DFT results

We ran r2SCAN on Ga5PtSc3 [P-62m, #189] and found that its electron-phonon resistivity at 300 K is 28 μΩ cm. When ZrTa2Al4 [I4/mmm] is calculated with PBEsol+SOC, the electron-phonon resistivity at 300 K is 49 μΩ cm. We ran r2SCAN on NiSbZn [F-43m, #216] and found that its electron-phonon resistivity at 300 K is 8 μΩ cm. As measured, Al (Fm-3m) has a resistivity of 2.8 μΩ cm (bulk value). When Al is calculated with r2SCAN, the electron-phonon resistivity at 300 K is 2 μΩ cm. When ordered W0.5Mo1.5Ta [Cmm2, #35] is calculated with PBEsol, the electron-phonon resistivity at 300 K is 7 μΩ cm. We ran PBEsol on NbRuCu2 [P4/mmm] and found that its electron-phonon resistivity at 300 K is 23 μΩ cm. When Al2GaZr [P4/mmm, #123] (fixed ZrZn2Ga cell) is calculated with PBEsol, the electron-phonon resistivity at 300 K is 11 μΩ cm. We ran PBEsol on HfTi2 [P6/mmm, #191] (fixed HfZr2 cell) and found that its electron-phonon resistivity at 300 K is 93 μΩ cm. We ran r2SCAN on AlRh7 [Fm-3m, #225] and found that its electron-phonon resistivity at 300 K is 8 μΩ cm. When Ag2Ca3Cu [Cmmm, #65] is calculated with PBEsol, the electron-phonon resistivity at 300 K is 12 μΩ cm. We ran PBEsol on AsAuC2Hf4 [P-6m2, #187] and found that its electron-phonon resistivity at 300 K is 33 μΩ cm. Experimentally, AlGeLa (body-centred tetragonal, LaPtSi type, I41md) has a resistivity of 68 μΩ cm (single crystal, 300 K). We ran PBEsol on AlGeLa [P63/mmc, #194] and found that its electron-phonon resistivity at 300 K is 38 μΩ cm. When PtZn3 [I4/mmm, #139] is calculated with PBEsol+SOC, the electron-phonon resistivity at 300 K is 11 μΩ cm.